Calculated properties

[r2SCAN+U] K2NiF4-type potassium tetrafluorocobaltate(II): calculated least direct gap = 3.88 eV
[HSE06 hybrid DFT] wurtzite LiF (P63mc): calculated least direct gap = 10.03 eV [observed: LiF (NaCl structure, Fm-3m): band gap 13.6 eV]
[HSE06 hybrid DFT] strontium indium sulfide (R-3m): calculated least direct gap = 1.37 eV, density = 3.77 g/cm³, energy above competing phases = 106 meV/atom
[HSE06 hybrid DFT] UCaBa2O6 (Fm-3m): calculated least direct gap = 4.16 eV
[r2SCAN meta-GGA] TiZr3O8 (Fmm2): calculated least direct gap = 3.95 eV
[HSE06 hybrid DFT] MnHg2TeO6 (R-3): calculated least direct gap = 0.94 eV, density = 9.07 g/cm³, energy above competing phases = 52 meV/atom
[HSE06 hybrid DFT] WPb2SrO6 (R3): calculated least direct gap = 3.86 eV
[DFT (PBE)] NaInTe2 (I4/mcm): calculated least direct gap = 0.75 eV
[HSE06 hybrid DFT] ZnMgSrP2 (P3m1): calculated least direct gap = 2.10 eV
[HSE06 hybrid DFT] Zr2PbBaO6 (R3): calculated least direct gap = 5.08 eV, density = 7.05 g/cm³, energy above competing phases = 27 meV/atom
[r2SCAN+U] NiMn2B2O6 (Pnnm): calculated least direct gap = 3.04 eV
[HSE06 hybrid DFT] Zn2BaN2 (I4/mcm): calculated least direct gap = 1.66 eV, density = 5.63 g/cm³, energy above competing phases = 156 meV/atom
[HSE06 hybrid DFT] LuHS (P6_3/mmc): calculated least direct gap = 2.83 eV
[HSE06 hybrid DFT] CaCs2Si4 (P2_1/m): calculated least direct gap = 2.27 eV
[HSE06 hybrid DFT] silver thiogallate (C222): calculated least direct gap = 2.05 eV [observed: AgGaS2 (I-42d): band gap 2.7 eV (77 K, photoluminescence excitation)]
[HSE06 hybrid DFT] gamma-tellurium dioxide (P2_12_12_1): calculated least direct gap = 4.57 eV, calculated band gap with spin-orbit coupling = 4.11 eV, density = 5.37 g/cm³, energy above competing phases = 6 meV/atom [observed: TeO2 (P41212): density 5.9 g/cm³; TeO2 (alpha-TeO2 (paratellurite), P41212): smallest direct gap 3.79 eV (powder, diffuse reflectance spectroscopy); TeO2 (amorphous): optical gap 3.37 eV]
[HSE06 hybrid DFT] VCsO2F2 (Amm2): calculated least direct gap = 4.61 eV
[r2SCAN+U] alpha-vanadium(IV) oxide sulfate (P4/n): calculated least direct gap = 2.31 eV
[r2SCAN meta-GGA] monoclinic sodium azide: calculated least direct gap = 4.91 eV
[HSE06 hybrid DFT] cubic sodium tungstate: calculated least direct gap = 6.76 eV
[PBE0] AgLuPbF6 (P-3): calculated least direct gap = 6.18 eV, calculated band gap with spin-orbit coupling = 5.83 eV, density = 7.98 g/cm³, energy above competing phases = 6 meV/atom
[HSE06 hybrid DFT] Hg2Si2O5 (C2): calculated least direct gap = 4.67 eV, density = 5.20 g/cm³, energy above competing phases = 23 meV/atom
[HSE06 hybrid DFT] HZO (P-4m2): calculated least direct gap = 6.04 eV
[HSE06 hybrid DFT] YScS2I2 (Pmm2): calculated least direct gap = 2.98 eV